Computed values

With r²SCAN+rVV10, we obtain for RhSe6Ti2 (No. 12) an unscreened Drude ħω_p of 2.22 eV, a smallest principal value of unscreened ħω_p of 0.62 eV, a lowest plasmon energy ħω_pl of 20.26 eV, a solar absorptance αs (opaque) of 60 %, a luminous transmittance T_lum for a 10 nm thin film of 34 % and a spectral extent of optical hyperbolicity of 0.36 eV.
With r²SCAN+U, we obtain for Ba2FeO6Ta (No. 123) an atomic volume of 13.5 Å3/atom.
With r²SCAN with HSE06's shift, we obtain for Ge28S52Se20 glass (remark: a learned potential made the glass; this method failed a lab check: Tauc gap, between like materials) a calculated band gap energy by the Tauc method of 2.226 eV.
With r2SCAN meta-GGA, we obtain for BaGa4Pd6 (No. 187) an elastic modulus c11 of 172 GPa, an elastic modulus c12 of 94.5 GPa, an elastic modulus c13 of 97.0 GPa, an elastic modulus c33 of 164 GPa and an elastic modulus c44 of 41.7 GPa.
Calculations on CaV4O8 (C2/m) with HSE06 hybrid DFT yield a size of the largest magnetic moment inside any vanadium atomic sphere of 1.50 μ_B.
With r2SCAN meta-GGA, we obtain for AuYZn4 (No. 187) (remark: metallic, and in good metals electrons carry most of the heat) a ratio of bulk to shear moduli (K/G) of 2.10, a P-wave velocity VP of 4.36 km/s, a shear wave velocity of 2.35 km/s, a Debye sound velocity vD of 2.62 km/s, a characteristic Debye temperature Θ of 302 K and a glass limit of κ_lat of 0.75 W m-1 K-1.
Calculations on Au3NbW2 (No. 123) (at the lattice parameters of NbW2Ir3) with DFT (PBEsol) yield a calculated electronic band gap of 0.00 eV.
With r2SCAN meta-GGA, we obtain for Al2SSe3Zn (No. 1) (T/K = 300) a frequency at 50% cumulative lattice thermal conductivity of 45 1/cm and a frequency at 90% cumulative lattice thermal conductivity of 73 1/cm.
Calculations on valence-band holes in GeLi2S4Zn (No. 7) with HSE06 + spin-orbit coupling yield a highest power factor normalised by the relaxation time at room temperature of 9.3 ×10¹⁰ W/(m K² s), a highest power factor normalised by the relaxation time at 600 K of 22 ×10¹⁰ W/(m K² s) and a highest power factor normalised by the relaxation time at 900 K of 30 ×10¹⁰ W/(m K² s).
Calculations on Na2PdSe2 (Cmc21) with r2SCAN meta-GGA yield an ω_max of 249 1/cm, a highest LO phonon frequency at Γ of 249 1/cm, an arithmetic mean of the phonon frequencies of 140 1/cm, a Debye temperature from the mean lattice vibrational frequency of 269 K, a largest gap in the vibrational density of states (VDOS) of 0 1/cm and a zero-point energy of 26.0 meV per atom.
Calculations on NpRb2S6Sr2 (No. 12) with r²SCAN+rVV10 yield a distance to the convex hull of 99 meV per atom, an E_coh per atom of 4.39 eV/atom, a mass density of 3.74 g/cm³ and a heat of formation with spin-orbit effects included of -1.779 eV/atom.
Calculations on a neutral manganese antisite on the iridium site (MnIr) in AlIrMn2 (No. 216) (32 atoms per supercell, pure elements as reference) with MACE-MPA-0 (machine-learned potential) yield a formation energy E_f of 0.87 eV.
Calculations on CdMg2Se3 (No. 36) with r2SCAN meta-GGA yield a mass density of 4.08 g/cm³, a formation energy ΔEcp relative to the most competing phases of 1 meV per atom and an E_coh per atom of 3.25 eV/atom.
Calculations on Ca3MgP6Pa2 (No. 12) with r2SCAN meta-GGA yield a NN Pa–P separation of 2.75 Å, a NN Mg–P separation of 2.83 Å and a NN Ca–P separation of 2.90 Å.
With r²SCAN + spin-orbit coupling, we obtain for valence-band holes in α-Ge (remark: The undoped crystal's own electrons and holes change the coefficient by 10 μV/K or more up to 10¹⁹ per cm³ at 600 K and up to 10¹⁹ at 900 K, and the second set's often at heavier doping and lower temperature too. Those values, of which some even have their sign reversed, hang on the gap, and on giving electrons and holes the same relaxation time. r2SCAN usually makes a gap too narrow. HSE06 gives these bands a gap of 0.69 eV) a highest power factor normalised by the relaxation time at room temperature of 7.6 ×10¹⁰ W/(m K² s), a highest power factor normalised by the relaxation time at 600 K of 27 ×10¹⁰ W/(m K² s) and a highest power factor normalised by the relaxation time at 900 K of 53 ×10¹⁰ W/(m K² s).
With r2SCAN meta-GGA, we obtain for Fe2La3Si4 (No. 12) a mean-field transition temperature TMF of 532 K, a paramagnetic Curie–Weiss temperature of -596 K and a width of the magnon spectrum of 117 meV.
Calculations on Mn3Sc2 (No. 64) with r2SCAN meta-GGA yield a dNN(Mn–Mn) of 2.41 Å and a NN Sc–Mn separation of 2.89 Å.
Calculations on substitutional nitrogen on the oxygen site (NO) in Mg3O4Zn (No. 8) (Wyckoff site 2a, x = 0.3, y = 0, z = 0.3) with r²SCAN with HSE06 band edges yield a luminescence band width at room temperature for capture of a hole by the defect with charge -1 of 0.57 eV.
With r2SCAN meta-GGA, we obtain for CaAu9Bi2 (P63/mmc) an unscreened plasma frequency of 3.37 eV, a root-mean-square Fermi velocity of 5.70 ×10⁵ m/s, a ρλ of 25.6 ×10⁻¹⁶ Ω m², a minimum plasma energy ħω_p of 3.37 eV, a maximum plasma frequency of 3.39 eV and an electrical resistivity times electron mean free path (ρ·λ) for transport along the best axis of 25.2 ×10⁻¹⁶ Ω m².
Calculations on Si86C14 glass (ρ = 2.503 g/cm³) with r²SCAN+rVV10 (remark: a learned potential made the glass) yield a Cahill-Pohl minimum thermal conductivity at room temperature of 1.2 W m-1 K-1, a κ_min (Cahill-Pohl, high-T limit) of 1.5 W m-1 K-1, a speed of sound (longitudinal) of 8.12 km/s and a shear wave velocity of 4.73 km/s.
Measurements on Al2MnO4 (Fd-3m) find a highest zone-centre phonon of 775 cm⁻¹ (single crystal, Raman). Calculations on Al2MnO4 spinel with r²SCAN+U (remark: without LO-TO splitting) yield a top zone-centre optical mode of 780 1/cm.
Calculations on BiCaClMg (No. 166) with PET-MAD-S 1.6+D3(BJ) (machine-learned potential) yield a Hill-averaged shear modulus GH of 21.07 GPa, a Young's modulus (Voigt–Reuss–Hill average) of 53.97 GPa, a C11 of 64.14 GPa, a C12 of 30.76 GPa, a C13 of 28.23 GPa and a C33 of 66.40 GPa.
Calculations on Cs2I6Se (No. 225) with N12 yield an atomic volume of 44.3 Å3/atom.
With r2SCAN meta-GGA, we obtain for 193Ir Mössbauer spectroscopy of Cu3IrZr4 (No. 166) an Ir Mössbauer shift δ (w.r.t. Ir metal) of 2.49 mm/s.